Computed values

Calculations on Sr3Rh2Ga4 (C2/m) with r2SCAN yield a volume of 23.7 Å³ per atom.

Calculations on cubic GeI₃La₃ (I4₁32, no. 214) with r²SCAN+rVV10 yield a volume of 36.1 Å³ per atom. In experiments on GeI3La3 (I4132), the volume is 35.75 Å³/atom (diffraction).

Calculations on rhombohedral Al₂CoFe₄Ti (R3m, no. 160) with r2SCAN yield a volume of 12.4 Å³ per atom.

Calculations on tetragonal K₂O₄RbRe (I-4, no. 82) (-1.6% (001) biaxial strain) with SevenNet-0 (machine-learned potential) yield a volume of 20.8 Å³ per atom.

Calculations on orthorhombic HfMn₂O₈W (Cmmm, no. 65) with r²SCAN+U yield a volume of 11.5 Å³ per atom.

With r²SCAN+U+rVV10, we obtain for monoclinic Br₆CoNa₄ (Cc, no. 9) a volume of 30.2 Å³ per atom.

With r²SCAN+rVV10, we obtain for ZrSeF2 (P-1) a volume of 17.2 Å³ per atom.

With r²SCAN+rVV10, we obtain for monoclinic Cl₇Na₃Tc (Cm, no. 8) a volume of 27.2 Å³ per atom.